Calculated properties

We ran r2SCAN on NaSrAs (P4/nmm) and found that its volume is 27 Å³/atom. In experiments on NaSrAs (P-62m), the volume is 27.04 Å³/atom (diffraction).